DFT results

When C18H14N2S4 (P21/c) (+0.5% biaxial strain in the (100) plane) is calculated with HSE06+D3(BJ), the calculated smallest direct gap is 3.168 eV, the energy relative to the unstrained cell is 0.001 meV/atom and the mean in-plane stress, positive in tension is 0.111 GPa.
When SnCaTe2 (P4/mmm) is calculated with HSE06, the calculated smallest direct gap is 0.654 eV.
We ran r²SCANh on Ge2SSe3 (Cm) (-3.6% biaxial strain in the (001) plane, other dimensions held) and found that its calculated smallest direct gap is 1.953 eV.
When GaAl3N4 (P3m1) (-1.2% uniaxial strain along [0001]) is calculated with DD-r²SCANH, the calculated smallest direct gap is 5.603 eV. Measurements on Al0.75Ga0.25N (alloy, wurtzite, P63mc) find a band gap of 5.25 eV (film, 300 K, deep-UV photoluminescence).
We ran GW (G0W0@r²SCAN) on orthorhombic Bi2Se3 (Pnma) and found that its calculated smallest direct gap is 1.465 eV. In experiments on Bi2Se3 (R-3m), the band gap is 0.3 eV (298 K).
We ran HSEsol on MgCd3SeTe3 (P3m1) (+1.5% uniaxial strain along [11-20]) and found that its calculated smallest direct gap is 1.322 eV, its energy relative to the unstrained cell is 0.918 meV/atom and its uniaxial stress, positive in tension is 0.605 GPa.
When YAP (yttrium monoaluminate) (at 9 GPa) is calculated with HSE06, the calculated smallest direct gap is 7.428 eV.
We ran r²SCANh on HfSn3S3Se5 (P3m1) (-1% biaxial strain in the (0001) plane) and found that its calculated smallest direct gap is 1.848 eV and its median energy of the optical transitions is 5.633 eV.